| Formula | Space group | System | Functional | Cell volume per atom [A^3/atom] | experimental value |
|---|---|---|---|---|---|
| BaSrMgPd | R3m | - | AM05 | 36.3 | - |
| CsInI2 | C2/c | - | PET-OMat-S (machine-learned potential) | 54.7 | - |
| ramsdellite-type TiO2 | - | -2.4% strain applied along the [001] axis | GFN1-xTB (tight binding) | 9.7 | unstrained TiO2 (Pnma): volume = 11.43 Å³/atom (diffraction) |
| La5Ge8 | Fdd2 | - | HSE06 hybrid DFT | 25.4 | - |
| TaW2Ru | F-43m | - | rMS-RPBEl | 15.7 | - |
| Li3IrPd4Cd4In4 | Fm-3m | - | rev-vdW-DF2 | 17.2 | - |
| LiHgSeI | R3m | - | PBEsol+D3 | 28.8 | - |
| Tl2Cu3CrF12 | C2/m | - | r2SCAN+U | 15.2 | - |
| C11b WSi2 | - | - | r2SCAN meta-GGA | 13.4 | volume = 13.48 Å³/atom (diffraction) |
| AgCo2O4 | Fd-3m | - | r2SCAN meta-GGA | 10.3 | - |
| Na8Sn4O11 | P1 | - | r2SCAN meta-GGA | 12.6 | - |
| Rb2NaCoH6 | P-3m1 | - | DFT (PBEsol) | 16.3 | - |